Simulation summary

| crystal | symmetry | case | theory | remark | result | measured |
|---|---|---|---|---|---|---|
| TaV2B6 | P6/mmm, no. 191 | - | PBE | - | volume 8 Å3/atom | - |
| CaGe3HCl5 | P3m1, no. 156 | - | vdW-DF-cx | - | total magnetic moment per atom 0.0 μB/atom | - |
| Ti4CrSi3 | I4/mcm, no. 140 | - | r2SCAN | - | formation enthalpy -0.7 eV per atom | - |
| CrS | Cmcm, no. 63 | - | r2SCAN | - | calculated density 4.34 g/cm^3; decomposition energy (negative if stable) 34 meV per atom; atomisation energy per atom 4.08 eV per atom; DOS at EF 0.43 per eV per atom | CrS (phase not stated): density = 3.97 g/cm³ (powder), cohesive energy = 824 kJ/mol (heats of formation) |
| Y2C | R-3m, no. 166 | -3% biaxial strain in the (0001) plane, other dimensions held | r2SCAN | - | bulk resistivity × MFP, basal plane 15.25 10⁻¹⁶ Ω m²; ρ × λ parallel to the c axis 35.98 10⁻¹⁶ Ω m²; strain energy per atom 26.83 meV per atom; average in-plane stress (tensile positive) -6.630 GPa | - |
| TiSiO4 | F-43m, no. 216 | +3.6% shear strain between [110] and [001] | PW91 | - | theoretical E_gap 3.8 eV | - |
| HfTa15O35 | Amm2 | - | PBEsol | - | calculated density 8.81 g/cm^3; DOS at EF 0.13 per eV per atom | - |
| Be2(NO2)F5 | C2 | - | optB86b-vdW | - | calculated density 2.17 g/cm^3; decomposition energy (negative if stable) 31 meV per atom | - |
| Ni2OsIr3 | P4/mmm | no spin | r2SCAN | - | calculated density 18.82 g/cm^3; atomisation energy per atom 6.42 eV per atom; DOS at EF 1.17 per eV per atom | - |
| La2CBr2 | R-3m, no. 166 | - | HSE06+D3 | - | volume 27 Å3/atom | - |
| KAuS2 | Pmmm, no. 47 | - | r2SCAN+rVV10 | - | calculated density 4.93 g/cm^3; atomisation energy per atom 3.37 eV per atom | - |
| NiAs-type PdTe | - | -0.75% biaxial strain in the (0001) plane | r2SCAN | - | density of electronic states g(E) within roughly 0.2 eV on either side of the Fermi level 0.492 states/eV per atom; ⟨vF⟩ 5.858 10⁵ m/s; strain energy per atom 1.175 meV per atom; average in-plane stress (tensile positive) -1.182 GPa | - |
| rock-salt CaO | - | +1.2% biaxial strain in the (001) plane | PET-MAD-S 1.6 (machine-learned potential) | - | volume 14 Å3/atom | unstrained CaO (Fm-3m): volume = 13.95 Å³/atom (298 K, diffraction) |
| hexagonal close-packed Mg | - | - | PBE | - | K0 34 GPa | bulk modulus = 35.6 GPa (hcp, 298 K, annealed) |
| InS | - | sheet, +1.2% uniaxial strain along a shortest lattice vector | PBE+D3(BJ)+SOC | - | electron band mass 0.25 m₀ | - |
| CrO2Cl2 | Pmmn, no. 59 | - | PBE | - | total magnetic moment per atom 0.0 μB/atom | - |
| TaVN | P3m1, no. 156 | - | r2SCAN | - | lowest ω_opt(Γ) (< 0 if imaginary) 151.4 cm⁻¹; 300 K lattice-scattering resistivity in the basal plane 19.80 uOhm cm; c-axis ρe-ph at 300 K 15.70 uOhm cm; EPC constant λ 0.459; 300 K electron mean free path 5.611 nm | - |
| NbMo3O11 | Cm, no. 8 | - | r2SCAN | - | volume 14 Å3/atom | - |
| K2Sr2Mo3O12 | P1 | - | r2SCAN | - | formation enthalpy -2.5 eV per atom | - |
| B11 TiCu | - | -3.6% biaxial strain in the (110) plane, other dimensions held | EAM (force field) | - | strain energy per atom 34.91 meV per atom; average in-plane stress (tensile positive) -11.57 GPa | - |
| In3P2Sb | Imm2, no. 44 | - | LDA | doubtful: it includes the strain energy of another functional's geometry | formation enthalpy -0.2 eV per atom | - |
| CaZn2As2 | P-3m1 | - | r2SCAN+rVV10 | - | formation enthalpy -0.8 eV per atom | - |
| ScAuSi | P-6m2, no. 187 | - | r2SCAN | - | formation enthalpy -0.8 eV per atom | - |
| MnAlSi | Fdd2, no. 43 | - | r2SCAN | - | total magnetic moment per atom 0.0 μB/atom | - |
| K2Mn3V2O8(CO3) | P63/m, no. 176 | - | r2SCAN+U | - | formation enthalpy -2.2 eV per atom | - |
| SrMg8Pt | P4/m, no. 83 | - | r2SCAN | - | calculated density 3.38 g/cm^3; decomposition energy (negative if stable) 150 meV per atom; atomisation energy per atom 2.26 eV per atom; DOS at EF 0.46 per eV per atom | - |
| alpha-TiNI | Pmmn, no. 59 | - | r2SCAN+rVV10 | - | calculated density 5.02 g/cm^3; atomisation energy per atom 5.11 eV per atom | - |
| hexagonal LaBr3 | - | - | PBE | - | C33 52.23 GPa; C44 20.37 GPa; ν_VRH 0.284; aggregate compressional wave velocity VP 2.983 km s⁻¹; polycrystalline transverse sound velocity 1.639 km s⁻¹; Debye temperature from elastic wave velocities 170.8 K | - |
| stishovite (SiO2) | - | - | PBEsol | - | K0 295 GPa | bulk modulus = 306 GPa (stishovite, isothermal) |
| PdTl2Po2 | Pbam, no. 55 | - | r2SCAN+rVV10, from the optical spectrum | - | Drude plasma energy ħω_p 2.22 eV | - |
| L12 ScAl3 | Pm-3m | -0.75% biaxial strain in the (001) plane | PET-OMat-S (machine-learned potential) | - | lowest ω_opt(Γ) (< 0 if imaginary) 227.3 cm⁻¹ | - |
| Li2CuO2(O2) | P2/m, no. 10 | - | PBE | - | total magnetic moment per atom 0.0 μB/atom | - |